formula	symmetry	system	method	remark	result	measured
RbCuCoO2	P-421m	-	r²SCAN+U	-	formation energy -1.01 eV per atom	-
GaAsS4	I-4	at 1.5 GPa	PBEsol	-	lowest optical phonon at the zone centre (negative if imaginary) 84.81 cm⁻¹; mean electronic relative permittivity 7.226; long-wavelength refractive index (mean over directions) 2.688; birefringence (extraordinary less ordinary index) 0.129	-
KLaP2S6	P21/c	-	r2SCAN	-	rms displacement along one axis at 0 K (K) 0.069 Å; rms displacement along one axis at 0 K (La) 0.039 Å; rms displacement along one axis at 0 K (P) 0.048 Å; rms displacement along one axis at 0 K (S) 0.058 Å	-
Sc12Ni5Sn	Immm	-	r2SCAN	-	mean Bader charge (Sc) 1.14 e; mean Bader charge (Ni) -2.24 e; mean Bader charge (Sn) -2.50 e	-
CsAt2F	P4/mmm	-	r²SCAN+rVV10	-	energy above hull 30 meV/atom; density 6.03 g/cm³; formation energy with spin-orbit coupling -1.401 eV/atom	-
Bi4Ti3O12	I4/mmm	-	r²SCAN+D3(BJ)	-	volume 12.4 Å³ per atom	Bi4Ti3O12 (Fmmm): volume 12.97 Å³/atom (diffraction)
Si(111) (Fd-3m)/K2PdCl6(111) (Fm-3m) interface	-	-	r²SCAN+rVV10 with HSE06 band edges	-	valence offset (film less substrate) 0.80 eV	-
CsEuZnO3	Cmcm	-	r2SCAN	-	field gradient Vzz (Cs) 7.60 ×10²¹ V/m²; field gradient's asymmetry (Cs) 0.65; quadrupole coupling size (Cs) 0.630 MHz; highest NQR line (Cs) 0.129 MHz; field gradient Vzz (Zn) -8.31 ×10²¹ V/m²; field gradient's asymmetry (Zn) 0.64	-
amorphous Co76B13Zr11 alloy	-	-	r2SCAN	a learned potential made the glass	harmonic heat capacity (500 K) 0.424 J/(g K); harmonic heat capacity (600 K) 0.430 J/(g K)	-
CuZn2AlTe4	I-42m	at 600 kelvin	r²SCAN+rVV10	-	frequency below which heat is carried in 100 nm grains (50%) 43 cm-1; frequency below which heat is carried in 100 nm grains (90%) 94 cm-1	-
K3YBi2S6	C2/m	-	r²SCAN+rVV10	-	electron effective mass 0.63 electron masses	-
LiCaMgSiN3	C2/m	n-type conduction	r²SCAN + spin-orbit coupling	-	Seebeck coefficient at 300 K (doping 1e+18 per cm³) -572 μV/K; Seebeck coefficient at 300 K (doping 1e+19 per cm³) -374 μV/K; Seebeck coefficient at 300 K (doping 1e+20 per cm³) -184 μV/K; Seebeck coefficient at 300 K (doping 1e+21 per cm³) -56 μV/K	-
AuSb2As2	C2/m	-	r²SCAN+rVV10	-	unscreened plasma energy of free electrons 6.54 eV; least unscreened plasma energy over polarisations 3.21 eV; lowest plasmon 16.86 eV; plasmonic quality −ε1/ε2 at 633 nm 0.58; sunlight absorbed by an opaque piece 24 %; daylight through a 10 nm film 13 %	-
TiTaNbW	F-43m	-	r2SCAN	-	electrons per atom (filled shells, Ti 3d) 2.9; band centre from the Fermi level (filled shells, Ti 3d) -1.31 eV; electrons per atom (filled shells, Ta 5d) 4.0; band centre from the Fermi level (filled shells, Ta 5d) -1.83 eV; electrons per atom (filled shells, Nb 4d) 4.3; band centre from the Fermi level (filled shells, Nb 4d) -1.88 eV	-
RbCaGaF6	Imma	-	HSE06	-	calculated least direct gap 8.28 eV; calculated band gap with spin-orbit coupling 8.28 eV	-
LuInBr6	C2	-	r²SCAN+rVV10 shifted to the HSE06 gap	-	refractive index at long wavelengths 1.95; electronic permittivity 3.80; refractive index at 589 nm 2.01; birefringence at long wavelengths 0.033; birefringence at 589 nm 0.042; Abbe number 22	-
Ti2Nb2C3	C2/m	-	r2SCAN	-	density 6.25 g/cm³; energy above competing phases 11 meV/atom; cohesive energy 7.25 eV/atom; states at Fermi level 0.32 per eV per atom	-
Pt2VGa	P4/mmm	-	r2SCAN	-	formation energy -0.62 eV per atom	-
BaZr(PO4)2	P-3m1	O-site vacancy (V(O)), crystallographic site 2d, x/a = 1/3, y/b = 2/3, z/c = 0.05	r²SCAN with HSE06 band edges	further charges may be stable; The perfect crystal gains by a distortion that a defect or a carrier set off in another calculation, so it is probably unstable at 0 K, and these numbers are for the undistorted form	transition level above valence band (+2/+1) 2.21 eV; transition level below conduction band (+2/+1) 3.47 eV; transition level above valence band (+1/0) 2.79 eV; transition level below conduction band (+1/0) 2.89 eV	-
Ca14LaMg	P4/mmm	-	r2SCAN	-	calculated band gap 0.00 eV	-
SrCa2Ir	Cmcm	(001) surface, film thickness 9.2 Å	HSE06	doubtful: it includes the strain energy of another functional's geometry	surface energy 0.45 J/m²	-
GaAl5P3Bi3	Pmm2	-	mTASK	-	calculated smallest direct gap 0.430 eV	-
RbVBr3	P63/mmc	-	r2SCAN	-	magnetic moment 0.60 μB per atom	-
C34H26Co2N8O10	P-1	-	HSE06	-	calculated least direct gap 3.96 eV	-